DFT results

According to r2SCAN, Sr3BeN2O (P4/mmm, No. 123) has a lattice parameter a of 3.771 Å, a length of lattice vector c of 8.460 Å, a crystal density of 4.360 g/cm³ and a mean NN distance of 2.094 Å.
At the r2SCAN level, Ni2AuCu (I-4m2, No. 119) shows a lattice parameter a of 3.701 Å and a length of lattice vector c of 7.310 Å.
According to r2SCAN, Ga4Al2AsSb5 (P3m1, No. 156) has a lattice parameter a of 4.298 Å, a length of lattice vector c of 21.04 Å, a crystal density of 5.014 g/cm³ and a mean NN distance of 2.608 Å.
According to r2SCAN, Cd7HgS8 (P3m1, No. 156) has a lattice parameter a of 4.168 Å, a length of lattice vector c of 27.09 Å, a crystal density of 5.067 g/cm³ and a mean NN distance of 2.546 Å.
According to PBE, tetragonal TlInTe2 has a lattice parameter a of 8.712 Å and a length of lattice vector c of 7.313 Å. As measured, it has a = 8.48, c = 7.189 Å (tetragonal TlSe-type (B37), powder, X-ray diffraction).
At the vdW-DF3-opt2 level, RbBa2P5O15 (Pc, No. 7) shows a lattice parameter a of 8.675 Å, a unit-cell parameter b of 7.301 Å, a length of lattice vector c of 13.841 Å and a lattice parameter β of 128.40 degrees.
According to r2SCAN, pyroxene-type BiGaO3 (uniaxially strained by -1.2% along [001]) has a lattice parameter a of 5.439 Å, a unit-cell parameter b of 5.165 Å, a length of lattice vector c of 9.849 Å, a crystal density of 7.842 g/cm³, a mean NN distance of 1.917 Å and a shortest Ga–X distance (X in the first shell) of 1.847 Å. As measured, BiGaO3 (Pcca) has a = 5.416, b = 5.133, c = 9.937 Å (time-of-flight neutron powder diffraction, on the paper's own axes).
According to HSE06, Cd5B3O9Cl (Cm, No. 8) has a lattice parameter a of 8.191 Å, a unit-cell parameter b of 16.13 Å and a length of lattice vector c of 3.507 Å.
According to PBEsol, a Gd atom occupying an In lattice site in InSb (6.25% Gd substitution) has a lattice parameter a of 6.555 Å, an average distance from the impurity site to the 4 nearest atoms of 2.982 Å and a relative change in mean atomic volume of 1.600 %.
At the PBEsol level, La5P4Sb (C2/m, No. 12) shows a lattice parameter a of 14.25 Å, a unit-cell parameter b of 4.276 Å, a length of lattice vector c of 10.55 Å, a crystal density of 5.585 g/cm³, a mean NN distance of 2.979 Å and a conventional unit-cell parameter β of 119.6 degrees.
At the revPBE+D3 level, ErAu (Pm-3m) shows a lattice parameter a of 3.510 Å. Experimentally, it has a = 3.535 Å (diffraction).
At the r2SCAN level, Cd2SeTe (R3m, No. 160) (uniaxially strained by -2% along [0001]) shows a lattice parameter a of 4.517 Å, a length of lattice vector c of 21.56 Å, a crystal density of 5.641 g/cm³, a mean NN distance of 2.696 Å, a shortest Se–X distance (X in the first shell) of 2.643 Å and a d_max from Se to its first coordination shell of 2.707 Å.
At the r2SCAN level, H4MnO2Cl2 (C2/m, No. 12) (uniaxially strained by +1.5% along [001]) (remark: not the ground state) shows a lattice parameter a of 7.308 Å, a unit-cell parameter b of 8.634 Å, a length of lattice vector c of 3.739 Å, a crystal density of 2.308 g/cm³, a mean NN distance of 1.377 Å and a shortest H–X distance (X in the first shell) of 0.976 Å. Experimentally, H4MnO2Cl2 (C2/m) has a = 7.406, b = 8.803, c = 3.688 Å (298 K, X-ray powder diffraction, on the paper's own axes). Experimentally, unstrained H4MnO2Cl2 (C2/m) has a density of 2.272 g/cm³ (pycnometry).
At the r2SCAN level, HfZr2TiN2 (Pm, No. 6) shows a lattice parameter a of 5.275 Å, a unit-cell parameter b of 3.224 Å, a length of lattice vector c of 5.286 Å, a crystal density of 8.074 g/cm³, a mean NN distance of 2.175 Å and a conventional unit-cell parameter β of 92.01 degrees.
At the r2SCAN level, RuPt2Al4 (R-3m, No. 166) (uniaxially strained by -2% along [0001]) shows a lattice parameter a of 4.235 Å, a length of lattice vector c of 20.18 Å, a crystal density of 9.519 g/cm³, a mean NN distance of 2.517 Å, a shortest Ru–X distance (X in the first shell) of 2.577 Å and a d_max from Ru to its first coordination shell of 2.961 Å.
According to r2SCAN+D3(BJ), HfZr3STe7 (P3m1) (+1.6% biaxial strain in the (0001) plane) has a lattice parameter a of 4.000 Å, a length of lattice vector c of 26.37 Å, a crystal density of 6.259 g/cm³, a mean NN distance of 2.852 Å, a shortest Hf–X distance (X in the first shell) of 2.884 Å and a d_max from Hf to its first coordination shell of 2.885 Å.